{"compound": "tetragonal TiZr3O8", "space_group": "#121", "method": "r²SCAN", "powder d_eff [pm/V]": 0.30, "largest nonlinear optical coefficient d with fundamental and second harmonic polarised in the same direction [pm/V]": 0.41, "Miller coefficient [pm/V]": 0.004}
{"compound": "monoclinic SmPr2Rb3Se6", "space_group": "#12", "method": "HSE06", "remark": "4f levels left out", "calculated minimum vertical gap between the valence and conduction bands [eV]": 3.05}
{"compound": "monoclinic SnCaNa2STe3", "space_group": "#8", "method": "PET-OMat-S (machine-learned potential)", "lowest ω_opt(Γ) (< 0 if imaginary) [cm⁻¹]": 32.46}
{"compound": "Sb0.25Bi1.75Se3", "space_group": "Pnma", "system": "random alloy", "method": "r²SCAN+rVV10", "ΔE_mix [meV atom⁻¹]": 0.4, "enthalpic interaction parameter [eV per shared site]": 0.008, "density [g/cm3]": 7.41, "volume in excess of the Vegard's law prediction [%]": 0.1}
{"compound": "tetragonal Sn3GaSr", "space_group": "#107", "method": "PBEsol", "cell volume per atom [Å³/atom]": 27.9}
{"compound": "MgAg8Ga6", "space_group": "R-3", "method": "r²SCAN", "shortest Ag–Ga distance [angstrom]": 2.64, "shortest Ag–Ag distance [angstrom]": 2.80, "shortest Mg–Ag distance [angstrom]": 2.98}
{"compound": "2H-tungsten ditelluride", "system": "+0.8% biaxial strain in the (0001) plane", "method": "LDA", "lowest ω_opt(Γ) (< 0 if imaginary) [cm⁻¹]": 27.51}
{"compound": "tetragonal PdMo4V5", "space_group": "#123", "method": "r²SCAN", "bulk modulus B [GPa]": 220}
{"compound": "monoclinic silicon tetrachloride", "space_group": "#14", "method": "HSE06", "calculated minimum vertical gap between the valence and conduction bands [eV]": 7.17, "calculated band gap including spin-orbit coupling [eV]": 7.08}
{"compound": "Pb3Zn3(TeO6)(PO4)2", "space_group": "P321", "method": "HSE06", "calculated band gap [eV]": 4.72, "experimental value": "band gap 4.9 eV (trigonal)"}
{"compound": "cubic ZnS(110) deposited on AlGa3N4(010) [wurtzite (11-20)], fit 2", "method": "r²SCAN+rVV10", "work of separation [J m-2]": 0.695, "smallest cross-interface atomic separation [angstrom]": 1.98, "interface dipole Δ [eV]": 0.865}
{"compound": "hexagonal Ni12Zr2P7", "space_group": "#174", "method": "r²SCAN", "cell volume per atom [Å³/atom]": 11.8, "experimental value": "volume 11.93 Å³/atom (diffraction)"}